DFT-HSE06 predicts that Na₂CdGe₂Se₆ [No. 9] has a volume of 28.4 Å³/atom. When it is measured, the volume is 27.11 Å³/atom (296 K, diffraction).
r²SCAN+U gives CoPO₄ [No. 20] a volume of 14.4 Å³/atom.